DFT results

Ag2In (Cm) by DFT (PBEsol) (remark: without LO-TO splitting) => ω_max(Γ) 170 1/cm
fluorite-type SrF2 by LAK (remark: without LO-TO splitting) => ω_max(Γ) 297 1/cm [expt.: highest zone-centre phonon = 383 cm⁻¹ (fluorite, 300 K)]
InGa2TeSe2 (P3m1), +1.2% biaxial strain in the (0001) plane by MACE-MPA-0+D3(BJ) (machine-learned potential) (remark: without LO-TO splitting) => ω_max(Γ) 265 1/cm
Mn2FeGe (F-43m) by HSE12 (remark: doubtful; without LO-TO splitting) => ω_max(Γ) 193 1/cm
GeSb2Se4 (I-4m2) by MACE-MPA-0 (machine-learned potential) (remark: without LO-TO splitting) => ω_max(Γ) 142 1/cm
Mg2Zn3S4Se (I-4m2) by r2SCAN meta-GGA (remark: without LO-TO splitting) => ω_max(Γ) 401 1/cm
Pt3Pd (I4/mmm) by DFT (PBEsol) (remark: without LO-TO splitting) => ω_max(Γ) 209 1/cm
MgHgS2 (R-3m) by WC (remark: without LO-TO splitting) => ω_max(Γ) 384 1/cm
In4GaAs5 (Imm2) by vdW-DF2 (remark: without LO-TO splitting) => ω_max(Γ) 207 1/cm [expt.: In0.8Ga0.2As (alloy, F-43m): highest zone-centre phonon = 250 cm⁻¹ (far-infrared reflectivity)]
LiNCO (R-3) by DFT (PBEsol) (remark: without LO-TO splitting) => ω_max(Γ) 2171 1/cm
ZnSc2Hf (P4/mmm) by HSE06 hybrid DFT (remark: without LO-TO splitting) => ω_max(Γ) 193 1/cm
Y3NbO7 (Cmcm) by r2SCAN meta-GGA (remark: without LO-TO splitting) => ω_max(Γ) 905 1/cm
Au6AgPd (Cmmm) by PET-MAD-S 1.6 (machine-learned potential) (remark: without LO-TO splitting) => ω_max(Γ) 150 1/cm
LuScV2O8 (I-4m2) by r2SCAN meta-GGA (remark: without LO-TO splitting) => ω_max(Γ) 940 1/cm
Ga3NAs2 (P3m1) by DFT (PBEsol) (remark: without LO-TO splitting) => ω_max(Γ) 599 1/cm
MnCoZn4 (P4/mmm), -1% uniaxial strain along [100] by DFT (PBEsol) (remark: without LO-TO splitting) => ω_max(Γ) 263 1/cm
PdCu2F5 (C2/m) by SevenNet-l3i5 (machine-learned potential) (remark: without LO-TO splitting) => ω_max(Γ) 525 1/cm
ε-InSe (P-6m2) by r2SCAN+D3(BJ) (remark: without LO-TO splitting) => ω_max(Γ) 229 1/cm [expt.: highest zone-centre phonon = 226 cm⁻¹ (Raman scattering)]
HgZnSeTe (Pmn2_1) by MACE-MPA-0 (machine-learned potential) (remark: without LO-TO splitting) => ω_max(Γ) 184 1/cm
cassiterite (SnO2) by r2SCAN+D4 (remark: without LO-TO splitting) => ω_max(Γ) 771 1/cm [expt.: highest zone-centre phonon = 779.5 cm⁻¹ (rutile, powder, 80 K, Raman spectroscopy)]
AuTa2F12 (P-1) by r2SCAN+rVV10 (remark: without LO-TO splitting) => ω_max(Γ) 730 1/cm
C4H6I2N2Zn (Cmcm), at 0.5 GPa by rVV10 (remark: without LO-TO splitting) => ω_max(Γ) 3061 1/cm
Ag3CuNi2Sn2 (Amm2) by DFT (PBEsol) (remark: without LO-TO splitting) => ω_max(Γ) 205 1/cm
Al2PSb (Cm), on the lattice of Ga2PSb by r2SCAN meta-GGA (remark: without LO-TO splitting) => ω_max(Γ) 428 1/cm
V4GaGe (P4/mmm), -1% biaxial strain in the (001) plane by SevenNet-l3i5 (machine-learned potential) (remark: without LO-TO splitting) => ω_max(Γ) 292 1/cm
K3NdAs2S8 (C2/c) by r2SCAN+rVV10 (remark: without LO-TO splitting) => ω_max(Γ) 456 1/cm
Li3AsSe3S (Cm) by DFT (PBEsol) (remark: without LO-TO splitting) => ω_max(Γ) 426 1/cm
ZrHf2S2Se4 (P-3m1) by rVV10 (remark: without LO-TO splitting) => ω_max(Γ) 294 1/cm
Sr3Cr(BO3)3 (R-3) by r2SCAN+U (remark: without LO-TO splitting) => ω_max(Γ) 1312 1/cm
AgVO3 (P21/m) by r2SCAN meta-GGA (remark: without LO-TO splitting) => ω_max(Γ) 897 1/cm [expt.: AgVO3 (C2/c): highest zone-centre phonon = 930 cm⁻¹ (powder, ATR-FTIR)]
CsBeAsO4 (Pna2_1) by r2SCAN meta-GGA (remark: without LO-TO splitting) => ω_max(Γ) 1001 1/cm
Ga4Te3Se (P3m1) by HSE06+D3 (remark: without LO-TO splitting) => ω_max(Γ) 294 1/cm